Computed values

We ran r²SCAN on hexagonal Ca2 Si5 Sr2 Zn3 (P6̄m2, hexagonal) and found that its bulk modulus K is 58 GPa.
When tetragonal La1 Sc4 Zn5 (P4/mmm, tetragonal) is calculated with r²SCAN, the bulk modulus K is 73 GPa.
When orthorhombic Ga2 In1 Sc6 (Immm, orthorhombic) is calculated with r²SCAN, the bulk modulus K is 72 GPa.
We ran r²SCAN on tetragonal Au1 Ga2 Pd1 Sr1 (P4/nmm, tetragonal) and found that its bulk modulus K is 83 GPa.
When hexagonal Co2 Nb9 S6 (P6̄2m, hexagonal) is calculated with r²SCAN, the bulk modulus K is 122 GPa.
We ran r²SCAN on cubic Ir1 P1 Te1 (P2₁3, cubic) and found that its bulk modulus K is 168 GPa.
We ran r²SCAN+rVV10 on monoclinic Ag1 Sb1 Se3 Sn1 (P2₁/m, monoclinic) and found that its bulk modulus K is 29 GPa.
We ran r²SCAN on orthorhombic Co3 Ge2 Mn1 (Pmma, orthorhombic) and found that its bulk modulus K is 170 GPa.
We ran HSEsol on alpha-WB (I41/amd) and found that its bulk modulus K is 385 GPa. Measurements on WB (I41/amd) find a bulk modulus of 381 GPa (powder, radial X-ray diffraction in a diamond anvil cell to 36 GPa).
We ran r²SCAN on PdHfF6 (P-31c) and found that its bulk modulus K is 33 GPa.
When TaNb2Ga (P4/mmm) is calculated with HSE06, the bulk modulus K is 186 GPa.
We ran r²SCAN+rVV10 on monoclinic Au1 Br4 K1 (P2₁/c, monoclinic) and found that its bulk modulus K is 16 GPa.
When LaIn3S6 (P21/m) is calculated with r²SCAN, the bulk modulus K is 68 GPa.
We ran r²SCAN on orthorhombic potassium metaarsenate (KAsO₃) (P2₁2₁2₁, orthorhombic) and found that its bulk modulus K is 23 GPa.
We ran r²SCAN on orthorhombic Pd1 Pt2 Si1 (Cmcm, orthorhombic) and found that its bulk modulus K is 219 GPa.
When cubic potassium manganese chloride is calculated with r²SCAN+U, the bulk modulus K is 36 GPa.
We ran PBEsol on hexagonal Ga1 Mg1 Pd1 (P6̄m2, hexagonal) and found that its bulk modulus K is 100 GPa.
We ran r²SCAN on Mg4NiCu2 (R-3m) and found that its bulk modulus K is 66 GPa.
We ran r²SCAN+U on hexagonal Mo3 O8 Zn2 (P6₃mc, hexagonal) and found that its bulk modulus K is 191 GPa.
When tetragonal As2 Cr3 O2 Sr2 (I4/mmm, tetragonal) is calculated with r²SCAN, the bulk modulus K is 76 GPa.
We ran r²SCAN on tetragonal Ge1 In2 Te1 (I4̄2d, tetragonal) and found that its bulk modulus K is 43 GPa.
When monoclinic Co1 Fe2 Se4 (Cm, monoclinic) is calculated with r²SCAN, the bulk modulus K is 66 GPa.
We ran PBEsol on VIrBe4 (F-43m) and found that its bulk modulus K is 209 GPa.
We ran r²SCAN on Cu4Zn3Ga2 (R-3m) and found that its bulk modulus K is 113 GPa.